Q: What does DFT (r2SCAN) give for Bi1 C1 Sc4 Sn1 [No. 63]?
A: The 450 nm reflectance is 43 %, the 550 nm reflectance is 44 %, the 633 nm reflectance is 45 % and the 650 nm reflectance is 45 %.

Q: What does DFT (PBEsol) give for Ti4NiPt3Ge4 [P-43m]?
A: The longitudinal sound speed in the polycrystalline material is 5.257 km/s, the S-wave velocity of the polycrystalline material is 2.736 km/s and the Debye temperature from elastic constants is 357.1 K.

Task: estimate the r2SCAN + spin-orbit coupling result for holes in 2H delafossite copper(I) gallium oxide (remark: The undoped crystal's own electrons and holes change the coefficient by 10 μV/K or more up to 10¹⁸ per cm³ at 900 K, and the second set's often at heavier doping and lower temperature too. Those values hang on the gap, and on giving electrons and holes the same relaxation time. r2SCAN usually makes a gap too narrow. HSE06 gives these bands a gap of 2.44 eV).
Answer: maximum power factor divided by relaxation time at 300 K 59 ×10¹⁰ W/(m K² s), maximum power factor divided by relaxation time at 600 K 86 ×10¹⁰ W/(m K² s) and maximum power factor divided by relaxation time at 900 K 100 ×10¹⁰ W/(m K² s)

Q: What does r2SCAN+U give for Mg2 Ni3 O8 [No. 186]?
A: The EFG tensor eigenvalue Vzz for Ni is 7.12 ×10²¹ V/m², the EFG asymmetry parameter η at the Ni site is 0.22, the Ni quadrupolar coupling magnitude is 27.9 MHz and the highest-frequency Ni NQR line is 14.1 MHz.

Task: estimate the DFT (r2SCAN) result for Ca2 Pd1 Zn1 [No. 11].
Answer: free-carrier plasma frequency 4.39 eV, rms Fermi velocity ⟨v_F²⟩^(1/2) 5.66 ×10⁵ m/s, product of resistivity and mean free path 15.8 ×10⁻¹⁶ Ω m², lowest free-carrier plasma energy 3.42 eV, maximum plasma frequency 5.35 eV and ρ0λ along the best axis 11.2 ×10⁻¹⁶ Ω m²

Task: estimate the DFT (r2SCAN) result for geikielite (magnesium metatitanate).
Answer: lowest zone-center optical phonon frequency (negative if imaginary) 226.9 1/cm, average lattice thermal conductivity at 300 K 12.35 W/m-K, lattice contribution to the thermal conductivity normal to the c axis at 300 K 12.70 W/m-K, lattice contribution to the c-axis thermal conductivity at 300 K 11.65 W/m-K and isotopically pure lattice thermal conductivity κ_pure at 300 K, averaged over x, y and z 12.49 W/m-K
In the lab, it shows a thermal conductivity of 6.7 W/(m K) (ceramic, 298 K, 1.7% porosity) and a thermal conductivity of 7.53 W/(m K) (commercial dielectric ceramic grade).

Q: What does r2SCAN+SOC give for ordered LaIr2As0.5P1.5 [No. 115]?
A: The average DOS within approximately ±0.4 eV of the Fermi level is 0.439 states/eV per atom.

Task: estimate the r2SCAN+rVV10 result for ordered Cs2.5Rb0.5Bi [No. 187].
Answer: Cs–Bi nearest-neighbor distance 3.79 Å, Rb–Bi nearest-neighbor distance 3.79 Å and Cs–Cs nearest-neighbor distance 3.91 Å

Task: estimate the r2SCAN+rVV10 result for Sr3Ag2As4 [C2/m].
Answer: C44 18.3 GPa, C55 31.2 GPa, C66 19.7 GPa, C15 -1.0 GPa, C25 -19.7 GPa and C35 -9.7 GPa

Task: estimate the DFT (r2SCAN) result for Bi2 Sc6 W1 [No. 189].
Answer: free-carrier plasma frequency 0.98 eV, rms Fermi velocity ⟨v_F²⟩^(1/2) 1.72 ×10⁵ m/s, product of resistivity and mean free path 95.4 ×10⁻¹⁶ Ω m², lowest free-carrier plasma energy 0.71 eV, maximum plasma frequency 1.09 eV and ρ0λ along the best axis 77.4 ×10⁻¹⁶ Ω m²

Q: What does DFT (r2SCAN) give for a (100)-oriented Cd1 S4 Sc2 surface [No. 227] (remark: may be polar)?
A: The surface energy σ is 0.80 J m-2.

Q: What does DFT (r2SCAN) give for RhCu7 [Fm-3m]?
A: The shear modulus is 56.4 GPa, the Young's modulus of elasticity is 153 GPa, the Poisson ratio is 0.35, the crystallographic density Dx is 9.62 g/cm3, the bulk modulus B is 176 GPa and the universal anisotropy index A^U is 1.8.

Task: estimate the r2SCAN+rVV10 result for Pd3TiSe4 [P-43m].
Answer: volume per atom 23.8 Å³/atom

Q: What does r2SCAN+D3(BJ)-ATM give for neutral Ru on the Al site (Ru_Al) (site 1 of 6) in Al6 Cu2 Ru1 W1 [No. 38] (30-atom supercell)?
A: The average DOS within approximately ±0.4 eV of the Fermi level is 0.421 states/eV per atom.

Q: What does DFT (r2SCAN) give for ordered CuIn0.5Al0.5S2 [No. 82]?
A: The electron band mass is 0.22 m0.

Q: What does DFT (r2SCAN) give for epsilon-diiron nitride [No. 162]?
A: The volume per atom is 10.1 Å³/atom.
In experiments on it, the volume is 9.75 Å³/atom (diffraction).

Task: estimate the DFT (r2SCAN) result for Cu4 Zn1 Zr1 [No. 216].
Answer: volume per atom 13.6 Å³/atom

Task: estimate the r2SCAN+rVV10 result for Cu2SbSe3 [C2/m].
Answer: density of states at the Fermi level with spin-orbit coupling 0.54 per eV per atom

Task: estimate the r2SCAN with HSE06 band edges result for a vacancy on the La sublattice (V_La) in high-temperature La2WO6 (site 2a: 0 0.04 0) (remark: further charges may be stable).
Answer: number of unpaired electrons in the +3 charge state 0.00, number of unpaired electrons in the +2 charge state 1, number of unpaired electrons in the +1 charge state 0.00, number of unpaired electrons in the 0 charge state 1, number of unpaired electrons in the -1 charge state 0.00 and number of unpaired electrons in the -3 charge state 0.00

Task: estimate the r2SCAN+U result for Li1 O8 V3 Zn2 [No. 15].
Answer: density-of-states mass of conduction electrons 4.2 m0, CB effective density of states at 300 K 2.1e+20 per cm³, gap to the next-higher conduction band in the same spin channel 0.06 eV, mh 5.3 m0, hole DOS mass mdh 6.4 m0 and hole effective density of states (Nv) at 300 K 4.1e+20 per cm³

Task: estimate the r2SCAN+U+rVV10 result for Br6 Sn1 V2 [No. 12].
Answer: Bader volume averaged over Sn sites 23.1 Å^3, Bader volume averaged over V sites 12.4 Å^3 and Bader volume averaged over Br sites 34.9 Å^3

Task: estimate the DFT (r2SCAN) result for Al7 B1 N8 [No. 8].
Answer: degree of cancellation of the positive thermal expansivity contribution by negative-γ phonon modes at T = 300 K (r2SCAN meta-GGA) 2 % and orientationally averaged coefficient of linear thermal expansion αL at 300 K from fully quasiharmonic r²SCAN calculations 3.6 10⁻⁶/K

Q: What does DFT (r2SCAN) give for Hf3NbFe4 [P4/mmm]?
A: The calculated bandgap is 0.00 eV.

Task: estimate the r2SCAN and HSE06 result for Fe1 Ga1 La3 S7 [No. 173].
Answer: max. polar LO freq. 392 1/cm

Task: estimate the DFT (r2SCAN) result for Cu4 Pd12 S4 Se3 [No. 217].
Answer: magnetization M 0.00 μB per atom

Task: estimate the r2SCAN+rVV10 result for Al3 Tc1 [No. 71].
Answer: shear modulus 83 GPa and Young's modulus of elasticity 211 GPa

Task: estimate the RPBE result for C15 YIr2 [Fd-3m] (remark: −0.66 eV and −0.60 eV on other faces).
Answer: N adsorption energy (RPBE) -0.99 eV

Task: estimate the DFT (r2SCAN) result for NbVP [P-62m].
Answer: density of electronic states at εF 0.38 per eV per atom

Task: estimate the hybrid DFT (HSE06) result for Cr3Ga [Fm-3m].
Answer: lowest zone-center optical phonon frequency (negative if imaginary) 168.3 1/cm

Q: What does DFT (r2SCAN) give for the SnP3/GaN(0001) contact?
A: The interfacial energy σ is 1.08 J m-2.

Q: What does r2SCAN+U give for Ba2 O5 Pu1 [No. 15]?
A: The energy above the hull (EAH) is 0.0 meV/atom and the crystallographic density Dx is 6.91 g/cm3.

Q: What does DFT (r2SCAN) give for Ag1 Zn2 [No. 12]?
A: The volume per atom is 15.1 Å³/atom.